Free carriers (electrons) in ordered BeGe0.5Si0.5N2 [No. 82] was studied in r²SCAN with spin–orbit coupling, where its Seebeck coefficient at 900 K and a carrier concentration of 1e+18 cm⁻³ equals -603 μV/K, its Seebeck coefficient at 900 K and a carrier concentration of 1e+19 cm⁻³ equals -406 μV/K, its Seebeck coefficient at 900 K and a carrier concentration of 1e+20 cm⁻³ equals -218 μV/K and its Seebeck coefficient at 900 K and a carrier concentration of 1e+21 cm⁻³ equals -75 μV/K. Within r²SCAN+D3(BJ), ordered LaTe0.5Se0.25S0.25 [No. 10] (remark: doubtful: the average over energy may be far from the value at the Fermi level itself, and can even change the other way) is found to have a DOS within ~0.4 eV of E_F of 0.498 states/eV per atom. Co1 Ga1 In4 Y1 [No. 123] was studied in r2SCAN, where its calculated electronic band gap equals 0.00 eV. Ni1 Sc1 Sn2 [No. 63] was studied in r2SCAN, where its reflectance at 450 nm equals 54 %, its reflectance at 550 nm equals 52 %, its reflectance at 633 nm equals 52 % and its reflectance at 650 nm equals 53 %. Ni1 Ta3 [No. 223] was studied in r2SCAN, where its D_calc equals 15.38 g/cc, its mean nearest-neighbour distance equals 2.607 Å, its lattice parameter a equals 5.065 Å and its average nearest-neighbor distance at the 12-coordinate Ni site equals 2.831 Å. Ag2 Cd1 S3 Si1 Te1 [No. 8] was studied in r2SCAN, where its largest squared electromechanical coupling factor for thickness-shear vibration equals 5.0 %, its largest effective e_31 of a substrate-clamped film equals 0.36 C/m2 and its maximum harvesting FOM (e_31,f)²/(ε_0ε_r) equals 1.5 GPa. Within r²SCAN+rVV10 and r²SCAN, Ba2 Mg1 P2 [No. 36] is found to have a ν of the strongest IR band of 288 cm-1, an integrated intensity of the strongest infrared absorption band of 496 km/mol, a total IR intensity of 2675 km/mol and a highest polar longitudinal optical phonon frequency of 335 cm-1. Within r2SCAN, F3 Zn1 [No. 221] is found to have a B_0 of 94 GPa. Within r2SCAN, Mn3Co4Ge [I4/mmm] is found to have a Mn-3d N(E_F) per eV per Mn atom of 0.68, a Co-3d N(E_F) per eV per Co atom of 0.62, a Ge-4s N(E_F) per eV per Ge atom of 0.034 and a Ge-4p N(E_F) per eV per Ge atom of 0.11. Within HSE06, the copper vacancy in chalcopyrite copper aluminium disulphide is found to have a trap level E_t − E_v (0/-) of 0.21 eV and a trap depth E_c − E_t (0/-) of 2.95 eV. Within r²SCAN with spin–orbit coupling, Ca5 P8 [No. 12] is found to have an undoped electrical conductivity over relaxation time along the best-conducting direction at 900 K of 0.0029 ×10¹⁸ per Ω m s, an electrical conductivity divided by relaxation time (undoped, second-best conducting axis, 900 K) of 0.0028 ×10¹⁸ per Ω m s and an undoped electrical conductivity over relaxation time along the third principal axis at 900 K of 0.00055 ×10¹⁸ per Ω m s. Ga2 Sc1 [No. 191] was studied in LDA, where its softest optical mode frequency at q = 0 (negative if unstable) equals 56.58 cm-1. SrZnSn(PO4)2 [P-1] was studied in HSE06, where its calculated direct gap E_g^dir equals 4.52 eV, its calculated band gap with SOC equals 4.51 eV and its calculated SOC-corrected minimum direct gap equals 4.51 eV. Within r²SCAN+rVV10, MgTe(10-10)/Mg2Si(111) is found to have an interface separation energy of 0.796 J/m^2, a shortest distance across the interface of 2.70 Å and an interfacial dipole of 1.29 eV. perovskite potassium trifluorocuprate(II) [No. 140] was studied in MS2 (remark: in its own antiferromagnetic order), where its magnetic moment per atom equals 0.00 Bohr magnetons per atom. Within r2SCAN, K2 Li1 O4 V1 [No. 12] is found to have an energy separation between the two highest valence bands of 0.05 eV. In15 Sc4 Y1 [No. 123] was studied in r2SCAN, where its V/N equals 23.1 A^3/atom. Co1 Pt2 Sc3 [No. 65] was studied in r2SCAN, where its local magnetic moment on Co equals 1.57 μ_B. Within r2SCAN, KLuS2 [R-3m] (at 300 K) is found to have a phonon frequency at which cumulative κ_lat reaches 50% of the total of 62 cm-1 and a phonon frequency at which cumulative κ_lat reaches 90% of the total of 123 cm-1. Within r²SCAN+rVV10, Br1 K1 O2 S1 [No. 59] is found to have a V/N of 21.8 A^3/atom. Within PBEsol, tungstia (WO3) [No. 60] (at 8 GPa) is found to have a V/N of 12.1 A^3/atom. When WO3 (P21/c) at ambient pressure is measured, the volume is 13.22 Å³/atom (diffraction). As1 Nd1 O1 Ru1 [No. 129] was studied in r2SCAN, where its shear modulus equals 51.7 GPa, its elastic modulus equals 134 GPa, its Poisson's ratio equals 0.30, its D_calc equals 7.96 g/cc, its K equals 105 GPa and its universal anisotropy factor A_U equals 0.74. C31H32BrN3O3 [No. 1] was studied in r²SCAN+rVV10, where its Bader partial charge averaged over C sites equals 0.19 e, its Bader partial charge averaged over H sites equals 0.04 e, its Bader partial charge averaged over O sites equals -1.17 e, its Bader partial charge averaged over N sites equals -1.20 e and its Bader partial charge averaged over Br sites equals -0.11 e. Within r2SCAN, Co4 Ni1 Zr1 [No. 216] is found to have a local magnetic moment on Zr of -0.38 μ_B, a local magnetic moment on Co of 1.77 μ_B and a local magnetic moment on Ni of 0.63 μ_B. SrNF [C2/m] was studied in r²SCAN shifted to the HSE06 gap, where its refractive index along c* at a wavelength of 589 nm equals 1.76, its refractive index along the b axis at 589 nm equals 2.40 and its refractive index along the a axis at 589 nm equals 3.46. a Mn2 S6 Ti1(0001) slab [No. 164] (S-terminated, with Mn, S and S beneath, from the bulk band edges) was studied in r²SCAN+rVV10, where its CBM depth below vacuum equals 5.79 eV. Within r²SCAN+rVV10, SrGd2O4(001)/AgInO2(01-12) is found to have an interface separation energy of 1.21 J/m^2, a shortest distance across the interface of 2.09 Å and an interfacial dipole of -0.323 eV. Cl6 Fe1 Rb1 Ru1 [No. 5] was studied in r²SCAN+U+rVV10, where its E_hull equals 45 meV/atom and its D_calc equals 3.04 g/cc. Within r²SCAN+U+rVV10, Cl7 Cs1 Ti2 [No. 13] is found to have a CBM effective mass of 11.00 m_e. Within r2SCAN, Ba3Ir2Zn7 [I4/mmm] is found to have a B_0 of 49 GPa. Zr2Ir3In2 [R-3m] was studied in r2SCAN, where its magnetic moment per atom equals 0.00 Bohr magnetons per atom. Within HISS, Li2RaGeSe4 [I-42m] is found to have a calculated minimum direct energy gap of 2.797 eV.